Cd2MnI5Cl (space group No. 8) (+3% uniaxial strain along [100]) was studied in PBEsol+DMFT, where its largest screened d-shell local moment in the paramagnetic phase equals 4.872 Bohr magnetons and its maximum instantaneous local moment of a d shell equals 4.884 Bohr magnetons. NaBaLaBr6 (space group No. 143) was studied in GGA-PBEsol (remark: doubtful), where its directionally averaged hole effective mass (harmonic mean) equals 0.817 m_0. Within r²SCAN, Hf3O3N2 (space group Cm) (at 300 K) is found to have an a-axis lattice thermal conductivity of 11 W/(m·K), a lattice contribution to the b-axis thermal conductivity of 16 W/(m·K) and a c-axis lattice thermal conductivity of 17 W/(m·K). Tl6VBr8 (space group No. 225) was studied in r2SCAN+U+rVV10, where its splitting between the top valence band and the next same-spin band equals 0.08 eV. Ni2CuAgN (space group P4/mmm) was studied in r²SCAN, where its Vzz(Ni) equals 3.93 ×10²¹ V/m², its nickel electric field gradient (EFG) asymmetry parameter equals 0.17, its Ni quadrupolar coupling magnitude equals 15.4 MHz, its maximum nickel nuclear quadrupole resonance (NQR) frequency equals 7.73 MHz, its Vzz(Cu) equals 0.64 ×10²¹ V/m² and its copper electric field gradient (EFG) asymmetry parameter equals 0.00. Within r2SCAN+U, Sr2MnGaO5 (space group No. 69) is found to have a Vzz(Sr) of -6.69 ×10²¹ V/m², a strontium electric field gradient (EFG) asymmetry parameter of 0.23, a Sr quadrupolar coupling magnitude of 49.3 MHz, a maximum strontium nuclear quadrupole resonance (NQR) frequency of 8.18 MHz, a Vzz(Mn) of 1.25 ×10²¹ V/m² and a manganese electric field gradient (EFG) asymmetry parameter of 0.64. α-molybdenum monoboride (at 600 K) was studied in r²SCAN, where its third- to second-order force ratio F3/F2 in percent at classical thermal displacements equals 16, its four-phonon share of heat-carrying phonon scattering in per cent equals 5 and its percentage of κ_lat carried by phonon coherences equals 2. Within r2SCAN+rVV10 with HSE06 band edges, interstitial Se (Se_{i}) in Mg2In2Se5 (space group No. 164) (in the growth that favours it most) is found to have an E_form at the VBM (q = +2) of 0.48 eV, an E_form at the VBM (q = +1) of 0.91 eV, an E_form at the VBM (q = 0) of 1.42 eV and an E_form at the VBM (q = -2) of 5.24 eV. Rb4Hf5O12 (space group No. 164) was studied in r²SCAN, where its ⟨q_Bader⟩(Rb) equals 0.82 e, its ⟨q_Bader⟩(Hf) equals 2.65 e and its ⟨q_Bader⟩(O) equals -1.38 e. Within r²SCAN, the Sr17Cu18CdP18(20-21) surface (space group No. 164) is found to have an E_surf of 1.0 J/m^2. Within r²SCAN, calcium metavanadate (CaV2O6) (space group No. 12) is found to have a wavenumber shift per unit pressure of the highest-lying mode of -3.3 cm-1/GPa, a mode Grüneisen parameter of the highest-frequency phonon of -0.06, a smallest Gruneisen parameter of phonon modes at 50 cm-1 and above of -0.8 and a volumetric elastic modulus of 19 GPa. In the lab, it shows a bulk modulus of 49.1 GPa (powder, high-pressure synchrotron X-ray diffraction). Within HSE06+SOC, calcium hexaboride (CaB6) (space group No. 221) is found to have an intrinsic Seebeck coefficient at 300 K with DOS scattering of -231 μV/K, an intrinsic Seebeck coefficient at 600 K with DOS scattering of -152 μV/K and an intrinsic Seebeck coefficient at 900 K with DOS scattering of -130 μV/K.